We ran DFT-r2SCAN on CaC2O4 [Pmna] and found that its B0 is 52 GPa.
We ran MACE-MPA-0 (machine-learned potential) on MoIn2O6 [I-42m] and found that its B0 is 123 GPa.
When Cd2K2TeO6 [C2/m] is calculated with DFT-r2SCAN, the B0 is 72 GPa.
We ran DFT-HSE06 on AlIn2Sc [I-4m2] and found that its B0 is 71 GPa.
We ran DFT-r2SCAN on GaRu3Ge2 [P4/mmm] and found that its B0 is 231 GPa.
As measured, NiSi (P213) has a bulk modulus of 161 GPa (powder, diamond anvil cell XRD at room temperature). When B20 NiSi is calculated with DFT-PBEsol, the B0 is 200 GPa.
When YBiO3 [P-3m1] (2 + 2 superlattice) is calculated with DFT-r2SCAN, the B0 is 141 GPa.
When Zr2MgSc [P4mm] is calculated with DFT-r2SCAN, the B0 is 67 GPa.
When Na3B7O12 [P-1] is calculated with DFT-r2SCAN, the B0 is 40 GPa.
We ran DFT-r2SCAN on GaMg2LaSi [I4mm] and found that its B0 is 64 GPa.
When Zn3TeO6 [R3] is calculated with DFT-r2SCAN, the B0 is 170 GPa.
We ran DFT-r2SCAN on Cu6Cr3RhMo4O24 [C2/c] and found that its B0 is 224 GPa.